Computed values

Crystal & Space group & Case & Functional & Calculated energy band gap [eV] & experiment \\
\hline
InFeSr$_2$O$_5$ & Ima2, orthorhombic & - & r2SCANh & 3.17 & - \\
BeLiAs & P4/nmm, tetragonal & - & PBEsol & 0.93 & - \\
LuRbF$_4$ & Cmcm, orthorhombic & - & HSE06 & 8.08 & - \\
Cs4PtCN2 & C2/m & - & HSE06 & 2.16 & - \\
GaInAsSb & Pmm2, orthorhombic & +2.4% isotropic strain within the (001) plane & LDA & 0.00 & - \\
AgAuSe & Fmmm & - & HSE06 & 1.88 & - \\
lithium calcium orthophosphate (LiCaPO$_4$) & P31c, trigonal & - & r2SCAN0 & 8.12 & - \\
Ir$_2$KGe$_2$ & I4/mmm, tetragonal & - & r2SCAN & 0.00 & - \\
NbRb$_2$SCl$_5$ & I4mm, tetragonal & - & DD-r2SCANH with spin-orbit coupling & 4.39 & - \\
wurtzite CdS & P63mc & at 4.5 GPa & HSE06@PBE & 2.28 & CdS (hexagonal, P63mc) at ambient pressure: band gap = 2.42 eV \\
KCsCl$_2$F$_2$ & P4/mmm, tetragonal & - & DD-r2SCANH with spin-orbit coupling & 6.33 & - \\
MgGeN2 & R3m & +0.75% biaxial strain in the (0001) plane & r2SCAN+rVV10 & 0.51 & MgGeN2 (Pna21): band gap = 4.28 eV (film, optical transmittance) \\
Tl3NbSe4 & I-43m & on the lattice of Tl3VSe4 & HSEsol & 2.66 & - \\
InLuK$_2$Se$_4$ & R$\bar{3}$m, rhombohedral & - & HSE06 & 2.31 & - \\
LiIS$_3$ & P6$_3$, hexagonal & - & PBEsol & 1.74 & - \\
Ba$_7$O$_{12}$ & Cmcm, orthorhombic & - & HSE06 & 3.17 & - \\